DFT results

According to PET-OMat-S (machine-learned potential), m-zirconia (+2% biaxial strain in the (001) plane) has a volume per atom of 12.3 Å^3/atom. Measurements on unstrained ZrO2 (P21/c) find a volume of 11.72 Å³/atom (diffraction).
At the r2SCAN level, YIrGa (space group Pnma) shows a volume per atom of 18.9 Å^3/atom.
According to LDA, TiAlCu₂ (space group P4mm) has a volume per atom of 13.0 Å^3/atom. When TiAlCu2 (Fm-3m) is measured, the volume is 13.66 Å³/atom (diffraction).
According to r2SCAN+rVV10, Li₂Ti₂WOF₁₄ (space group I4₁/a) has a volume per atom of 12.5 Å^3/atom.
At the r2SCAN+rVV10 level, Ba₂GeSe₄ (space group P2₁/m) shows a volume per atom of 30.7 Å^3/atom. When it is measured, the volume is 30.72 Å³/atom (diffraction).
At the r2SCAN level, SrZn₂ (space group P6/mmm) shows a volume per atom of 25.0 Å^3/atom. As measured, SrZn2 (Imma) has a volume of 24.28 Å³/atom (diffraction).
According to rigid-ion Morse (force field), rutile germanium dioxide (+1.5% biaxial strain in the (001) plane) has a volume per atom of 9.6 Å^3/atom. When unstrained GeO2 (P42/mnm) is measured, the volume is 9.21 Å³/atom (diffraction).
According to PBE, CeOsSi₃ (space group I4mm) has a volume per atom of 17.7 Å^3/atom.
At the GFN1-xTB (tight binding) level, CuAu-ordered In₀.₅Ga₀.₅P (space group P4̄m2) (+3% biaxial strain in the (001) plane) shows a volume per atom of 24.7 Å^3/atom.
According to r2SCAN+U, CePO4 (space group I41/a) has a volume per atom of 12.1 Å^3/atom. When CePO4 (P21/c) is measured, the volume is 12.37 Å³/atom (diffraction).
According to LDA, ordered AlP₀.₅As₀.₅ (space group P3m1) (+1.2% biaxial strain in the (0001) plane) has a volume per atom of 21.6 Å^3/atom.
At the PBE0 level, Li₂CO₃ (lithium carbonate) (space group P6₁) shows a volume per atom of 9.4 Å^3/atom. In the lab, Li2CO3 (C2/c) shows a volume of 9.74 Å³/atom (diffraction).
According to r2SCAN+rVV10, NaNbTe₂ (space group P6₃/mmc) has a volume per atom of 25.1 Å^3/atom.
According to r2SCAN+rVV10, HgScI₅ (space group I4̄) has a volume per atom of 37.4 Å^3/atom.
According to r2SCAN, Ag2TiIn (space group I4/mmm) has a volume per atom of 18.2 Å^3/atom.
At the r2SCAN+rVV10 level, TaSiAs (space group P4/nmm) shows a volume per atom of 16.0 Å^3/atom. As measured, it has a volume of 16.03 Å³/atom (diffraction).
At the r2SCAN+rVV10 level, KPt₃PbS₂ (space group R3̄m) shows a volume per atom of 23.1 Å^3/atom.
According to PET-MAD-S 1.6 (machine-learned potential), Li₈S₃O (space group Pm3̄m) has a volume per atom of 13.3 Å^3/atom.
At the r2SCAN level, Ga₃PSb₂ (space group Imm2) shows a volume per atom of 25.7 Å^3/atom.
At the PBEsol level, Pt (platinum) shows a volume per atom of 15.0 Å^3/atom. Measurements on it find a volume of 15.09 Å³/atom (diffraction).
According to PBE, TaNbC2 (space group P-6m2) has a volume per atom of 11.6 Å^3/atom.
At the r2SCAN level, L21 ScPd₂Al shows a volume per atom of 15.9 Å^3/atom.
According to r2SCAN+U+rVV10, Rb₂MgCrCl₆ (space group I4/mmm) has a volume per atom of 24.9 Å^3/atom.
According to r2SCAN, Mg₂HgF₆ (space group Pbcn) has a volume per atom of 12.2 Å^3/atom.